First-principles data

crystal	symmetry	case	functional	remark	Sommerfeld parameter γ [mJ/(mol K²)]	expt.
nickel selenide NiSe₂	C2/m, #12	-	PBEsol+DMFT	-	4.569	NiSe2 (Pa-3): Sommerfeld coefficient 8.49 mJ/(mol K²) (by heat capacity)
lanthanum lutetium cobalt silicide LaLuCo₂Si₂	Imma, #74	+1.2% uniaxial strain along [100]	PBEsol+DMFT	-	7.836	-
lanthanum rhodium nickel silicide LaRhNiSi₂	I4̄m2, #119	(100)-oriented surface, 8.1 Å film	PBEsol+DMFT	-	8.395	-
rhodium molybdenum tungsten oxide Rh₂MoWO₁₀	Pmm2, #25	-	PBEsol+DMFT	-	13.02	-
Ge1 Nb2 Se2	R3̄m, #166	-	PBEsol+DMFT	-	7.190	-
Co6 Sb1 Si1	P4/mmm, #123	-0.75% uniaxial strain along [001]	PBEsol+DMFT	-	60.280	-
Ta5Ti3	Im-3m	-	PBEsol+DMFT	-	39.232	-
La3FeC3	Cmcm	(001) surface, 10.9 Å film	PBEsol+DMFT	-	14.000	-
HfTaMn₂ intermetallic	P4/mmm, #123	(110)-oriented surface, 4.3 Å film	PBEsol+DMFT	-	46.80	-
Hf₈NiCo₃ intermetallic	P4/mmm, #123	+2.25% biaxial strain in the (001) plane	PBEsol+DMFT	-	46.85	-
As4 Nb1 Se4 Ta3	C2, #5	-	PBEsol+DMFT	-	15.11	-
V₂CrMoPt₈ intermetallic	Fmmm, #69	-	PBEsol+DMFT	not the ground state	47.16	-